Simulation summary

| Compound | Symmetry | System | Functional | Remark | Result | expt. |
|---|---|---|---|---|---|---|
| AlBP$_2$ | P$\bar{4}$m2 | under uniaxial strain of -2% in the [100] direction | DFT (PBEsol) | - | shear modulus (Hill average) 75.14 GPa; Young's modulus (Hill average) 186.8 GPa; energy relative to the unstrained cell 4.280 meV/atom; uniaxial stress, positive in tension -4.276 GPa; Poisson's ratio (Hill average) 0.243 | - |
| HfZrCO | P3m1 | - | DFT (PBEsol) | - | calculated band gap 0.00 eV | - |
| LiCaCl$_3$ | C2/m | - | r2SCAN meta-GGA | - | density 2.03 g/cm³; energy above competing phases 19 meV/atom; cohesive energy 3.96 eV/atom | - |
| Ba$_2$BeF$_6$ | I4/mmm | - | r2SCAN0 | - | energy of formation -3.98 eV per atom | - |
| TeSe2 | C2 | - | HSE06@PBE | - | calculated band gap 1.03 eV | - |
| TaNbC | P3m1 | - | r2SCAN meta-GGA | - | density of states within about 0.2 eV of the Fermi level 0.244 states/eV per atom; mean Fermi velocity 4.095 10⁵ m/s | - |
| USbS | P4/nmm | - | r2SCAN meta-GGA | - | density 8.77 g/cm³; energy above competing phases -49 meV/atom; cohesive energy 4.96 eV/atom; states at Fermi level 0.50 per eV per atom | - |
| LiP2SbSe6 | P-31c | - | at 0 K, the Pockels tensor | - | largest clamped Pockels coefficient r 0.00 pm/V; largest clamped n³r over the permittivity along the field 0.00 pm/V; clamped n³r in the best direction 0.0 pm/V | - |
| SrCaPt | F$\bar{4}$3m | - | DFT (PBE) | - | energy of formation -0.69 eV per atom | - |
| rock-salt ScAs | Fm-3m | - | r2SCAN meta-GGA | - | volume 20.5 Å³ per atom | volume 20.39 Å³/atom (diffraction) |
| BaCaPd | I4mm | wavelength: 532, thickness: 10 | DFT (PBEsol) | - | least plasma energy over polarisations 1.34 eV; reflectance at 532 nm 51 %; plasmonic quality −ε1/ε2 at 532 nm 0.57; lightness L* 78; redness a* 4; yellowness b* 10 | - |
| rock-salt LiCl | Fm-3m | - | DFT (PBE) | - | calculated smallest direct gap 6.568 eV | band gap 9.4 eV (rock salt, mostly low-temperature values) |
| ScZrC$_2$ | R$\bar{3}$m | - | r2SCAN meta-GGA | - | volume 13.0 Å³ per atom | - |
| Si: silicon with 3 As added and 2 Si removed, in charge state +2, structure 147fa9 | - | - | PBEsol | - | energy from the start -0.10 eV | - |
| TiTaGe$_2$ | P4/mmm | - | DFT (PBEsol) | without LO-TO splitting | top optical phonon 291 cm⁻¹ | - |
| AuCs5Te2 | P4/nmm | - | DFT (PBE) | - | density 4.12 g/cm³; energy above competing phases 6 meV/atom; cohesive energy 2.29 eV/atom | - |
| ZnAgSb | F$\bar{4}$3m | - | PET-OMAD-S (machine-learned potential) | - | energy of formation 0.09 eV per atom | - |
| rhombohedral MoS$_2$ | - | two-dimensional (2D) nanosheet, 2 ML | rev-vdW-DF2 | - | cleavage energy 0.53 J/m² | - |
| IrO2 | P42/mnm | - | DFT (PBEsol) | - | density 11.81 g/cm³; states at Fermi level 0.46 per eV per atom | density 11.655 g/cm³ |
| L10 PdAu | - | - | DFT (PBEsol) | - | density 16.03 g/cm³; mean distance to the nearest neighbour 2.809 Å; lattice constant a 2.809 Å; lattice constant c 3.983 Å; mean distance from the Au site to its 12 nearest neighbours 2.812 Å | - |
| NaBa$_2$AuO$_4$ | P4/mmm | - | r2SCAN meta-GGA | - | bulk modulus 85 GPa | - |
| TlSrLaCuO$_5$ | Aem2 | double counting: following, kelvin: 600 | PBEsol+DMFT at 600 K | - | magnetic ions' share of the states at the poorer edge of the gap by DMFT, taken as 0 if there is no gap or a wide band sets it 0.0 % | - |
| TaW$_3$Si$_8$ | Pmmm | under biaxial strain of +3% in the (001) plane, other dimensions fixed | SevenNet-l3i5 (machine-learned potential) | - | energy relative to the unstrained cell 35.76 meV/atom; mean in-plane stress, positive in tension 12.85 GPa | - |
| Na$_2$MgF$_4$ | Cmmm | - | r2SCAN meta-GGA | - | electronic permittivity 1.73; lowest optical vibration 106 cm⁻¹; highest vibration at Γ, with the longitudinal shift 569 cm⁻¹; frequency of Na in step with its own copies 223 cm⁻¹ | - |
| MoVC2 | P-3m1 | - | PET-OMat-S (machine-learned potential) | - | volume 9.9 Å³ per atom | - |
| Hf$_2$ZrTe$_2$S$_4$ | P$\bar{3}$m1 | - | r2SCAN+rVV10 | - | density 6.16 g/cm³; cohesive energy 5.59 eV/atom; states at Fermi level 0.198 per eV per atom | - |
| LuCoF$_6$ | P$\bar{1}$ | - | r2SCAN+U | - | net moment 0.00 μB per atom | - |
| Ca$_2$BN$_2$F | R$\bar{3}$m | - | r2SCAN meta-GGA | - | density 2.56 g/cm³; energy above competing phases 98 meV/atom; cohesive energy 5.47 eV/atom | Ca2BN2F (orthorhombic, Pnma): density 2.745 g/cm³ (from X-ray cell) |
| RbIBr$_2$ | P2$_1$/m | - | r2SCAN+rVV10 | - | calculated band gap 2.02 eV | - |
| Li5PO | Cmc21 | - | r2SCAN+rVV10 | - | density 1.69 g/cm³; energy above competing phases 39 meV/atom; cohesive energy 3.34 eV/atom | - |
| Rb$_3$(CO$_3$)F | R$\bar{3}$c | - | r2SCAN+rVV10 | - | volume 18.2 Å³ per atom | volume 18.92 Å³/atom (diffraction) |
| Ba$_2$ZrSnO$_6$ | P4/mmm | under biaxial strain of +2.4% in the (001) plane | r2SCAN meta-GGA | - | calculated band gap 2.44 eV | unstrained BaZr0.5Sn0.5O3 (alloy, Pm-3m): band gap 4.2 eV (UV-vis diffuse reflectance at room temperature) |